DFT results

Crystal	Symmetry	System	lab value	Theory	Remark	ω_max(Γ) [cm⁻¹]
omega-phase Ti	-	+1.5% uniaxial strain along [0001]	-	GGA-PBEsol	without LO-TO splitting	219
CaNi2Si2	I4/mmm	-	-	r²SCAN	without LO-TO splitting	358
ordered InP0.6As0.4	Imm2	-	-	PET-MAD-S 1.6+D3(BJ) (machine-learned potential)	without LO-TO splitting	334
Sr2AlNbO6	Fm-3m	-	-	GGA-PBEsol	without LO-TO splitting	838
BiP3O4F4	P1	-	-	r2SCAN+D3(BJ)	without LO-TO splitting	1072
ordered ZnSe0.2S0.8	I-4m2	-	-	r²SCAN	without LO-TO splitting	333
NbAsS	Immm	-3% uniaxial strain along [001]	-	r²SCAN	without LO-TO splitting	309
YCo2SiAs	I4mm	-	-	r²SCAN	without LO-TO splitting	392
PdNb2S4Se2	C2/m	+1% uniaxial strain along [010]	-	r2SCAN+D3(BJ)	without LO-TO splitting	378
GaAl5P6	Pmm2	-	-	r²SCAN	without LO-TO splitting	465
MgPb4S3Se2	R3m	-	-	GGA-PBEsol	without LO-TO splitting	337
Zr3NbPd8	C2/m	-	-	PET-MAD-S 1.6 (machine-learned potential)	without LO-TO splitting	216
CuAlSnTe4	I-4	-	-	HSE	without LO-TO splitting	306
LaSc2InN	P4/mmm	-	-	GGA-PBEsol	without LO-TO splitting	433
YRu12B6	R-3m	-	-	MACE-MPA-0 (machine-learned potential)	without LO-TO splitting	547
InGa3BSb5	R3m	-	-	r²SCAN	without LO-TO splitting	529
Au4AgSn	Cmmm	-	-	GGA-PBEsol	without LO-TO splitting	149
CuInSiS4	I-4	-	-	GGA-PBEsol	without LO-TO splitting	515
Sc3Te2Se	P-3m1	-1.5% uniaxial strain along [0001]	-	GGA-PBEsol	without LO-TO splitting	247
InGa2Al3P6	R3	-	-	GFN1-xTB (tight binding)	without LO-TO splitting	374
TaWMoAs3	R3	-	-	PET-OMat-S (machine-learned potential)	without LO-TO splitting	265
tetradymite (Bi2Te2S)	-	-3% uniaxial strain along [11-20], other dimensions held	-	r2SCAN+rVV10	without LO-TO splitting	207
ScZr4TiGe4	P4/m	-	-	PET-OMat-S (machine-learned potential)	without LO-TO splitting	261
ordered CdSn0.5Ge0.5P2	I-4	+3.6% biaxial strain in the (100) plane	-	r²SCAN	without LO-TO splitting	346
zinc-blende GaN	-	-	highest zone-centre phonon = 552 cm⁻¹	r²SCAN	without LO-TO splitting	546
Na2LiBe2F7	P-421m	-	-	r²SCAN	without LO-TO splitting	929
Al5Ge3	P1	-	-	GGA-PBEsol	without LO-TO splitting	352
MoVS3Se	P3m1	-	-	rVV10	without LO-TO splitting	410
SbSAt	P21/m	-	-	DFT-LDA	without LO-TO splitting	271
ordered Cd0.8Hg0.2Se0.2Te0.8	I-4m2	-	-	HSE	without LO-TO splitting	169
Ca2HfO4	I4/mmm	-	-	MACE-MPA-0 (machine-learned potential)	without LO-TO splitting	660
Nb2RuPtSn2	I-42d	-	-	r²SCAN	without LO-TO splitting	238